{"compound": "rosiaite-type SrSb2O6", "method": "PBEsol", "volume [Å³ per atom]": 15, "lab value": "volume = 14.35 Å³/atom (294 K, diffraction)"}
{"compound": "NbFeBe4", "space_group": "Cmmm", "system": "no spin", "method": "r²SCAN", "volume [Å³ per atom]": 10}
{"compound": "Na2MgZnAs2", "space_group": "P-4m2, tetragonal", "method": "LDA", "volume [Å³ per atom]": 20}
{"compound": "SiP2O7", "space_group": "P21/c, monoclinic", "method": "PBEsol", "volume [Å³ per atom]": 9, "lab value": "SiP2O7 (P63): volume = 11.48 Å³/atom (diffraction)"}
{"compound": "K2ZrAs2O6", "space_group": "R-3m, rhombohedral", "method": "r2SCANh", "volume [Å³ per atom]": 16}
{"compound": "InPd2Sb", "space_group": "P-6m2, hexagonal", "method": "optB88-vdW", "volume [Å³ per atom]": 21}
{"compound": "wurtzite CdS", "method": "LDA+U", "volume [Å³ per atom]": 24, "lab value": "volume = 25.12 Å³/atom (diffraction)"}
{"compound": "La2Mn7O10", "space_group": "I-4m2", "method": "r2SCAN+U", "volume [Å³ per atom]": 14}
{"compound": "SrIr2", "space_group": "Fd-3m, cubic", "method": "r²SCAN", "volume [Å³ per atom]": 19}
{"compound": "zinc-blende AlP", "space_group": "F-43m, cubic", "method": "GFN1-xTB (tight binding)", "volume [Å³ per atom]": 22}
{"compound": "Be5(BF4)2F8", "space_group": "P-4, tetragonal", "method": "r²SCAN", "volume [Å³ per atom]": 19}
{"compound": "Si12O23", "space_group": "P1, triclinic", "method": "r²SCAN", "volume [Å³ per atom]": 13}
{"compound": "LuAgO2", "space_group": "P63/mmc", "method": "r²SCAN", "volume [Å³ per atom]": 16}
{"compound": "As2S3", "space_group": "P63cm", "method": "r2SCAN+rVV10", "volume [Å³ per atom]": 26, "lab value": "As2S3 (P21/c): volume = 23.38 Å³/atom (diffraction)"}
{"compound": "WHfN2", "space_group": "P-6m2", "method": "r²SCAN", "volume [Å³ per atom]": 11}
{"compound": "LaAuGe", "space_group": "P63mc, hexagonal", "method": "PBEsol", "volume [Å³ per atom]": 23, "lab value": "volume = 23.45 Å³/atom (diffraction)"}
{"compound": "cassiterite (SnO2)", "system": "-1% biaxial strain in the (001) plane", "method": "PBEsol", "volume [Å³ per atom]": 12, "lab value": "unstrained SnO2 (P42/mnm): volume = 11.92 Å³/atom (diffraction)"}
{"compound": "ordered Mg0.5Hg0.5S", "space_group": "P-4m2, tetragonal", "method": "PET-OMat-S (machine-learned potential)", "volume [Å³ per atom]": 25}
{"compound": "rock-salt LaSe", "space_group": "Fm-3m", "method": "PBE", "volume [Å³ per atom]": 28, "lab value": "volume = 27.82 Å³/atom (diffraction)"}
{"compound": "YSnSbO6", "space_group": "P321, trigonal", "method": "HSE06", "volume [Å³ per atom]": 13}
{"compound": "orthorhombic FeS2", "system": "+1.5% uniaxial strain along [001]", "method": "LDA", "volume [Å³ per atom]": 13, "lab value": "unstrained FeS2 (Pnnm): volume = 13.61 Å³/atom (diffraction)"}
{"compound": "W", "method": "PET-OMAD-S (machine-learned potential)", "volume [Å³ per atom]": 16, "lab value": "volume = 15.85 Å³/atom (298 K, diffraction)"}
{"compound": "scheelite-type CaMoO4", "space_group": "I41/a, tetragonal", "method": "PBEsol", "volume [Å³ per atom]": 13, "lab value": "volume = 12.99 Å³/atom (298 K, diffraction)"}
{"compound": "Ca4Pd3H9", "space_group": "Immm, orthorhombic", "method": "r2SCAN+rVV10", "volume [Å³ per atom]": 12}
{"compound": "rhombohedral BaTiO3", "method": "r²SCAN", "volume [Å³ per atom]": 13, "lab value": "volume = 12.83 Å³/atom (diffraction)"}
{"compound": "hexagonal WC", "space_group": "P-6m2, hexagonal", "method": "PBE", "volume [Å³ per atom]": 10, "lab value": "volume = 10.38 Å³/atom (300 K, diffraction)"}
{"compound": "ilmenite-type MnSnO3", "space_group": "R-3", "method": "r2SCAN+U", "volume [Å³ per atom]": 12, "lab value": "volume = 12.02 Å³/atom (diffraction)"}
{"compound": "Ag2MgGeSe4", "space_group": "I-42m, tetragonal", "method": "r²SCAN", "volume [Å³ per atom]": 26}
{"compound": "YHO", "space_group": "P42/mmc, tetragonal", "method": "r²SCAN", "volume [Å³ per atom]": 12}
{"compound": "FeOBr", "space_group": "Pca21, orthorhombic", "method": "r2SCAN+rVV10", "volume [Å³ per atom]": 22}
{"compound": "ordered Ge1.5Si1.5N4", "space_group": "P-6, hexagonal", "system": "+2.4% biaxial strain in the (11-20) plane", "method": "PBE", "volume [Å³ per atom]": 12}
{"compound": "PoCl4", "space_group": "I41/amd, tetragonal", "method": "r2SCAN+rVV10", "volume [Å³ per atom]": 25}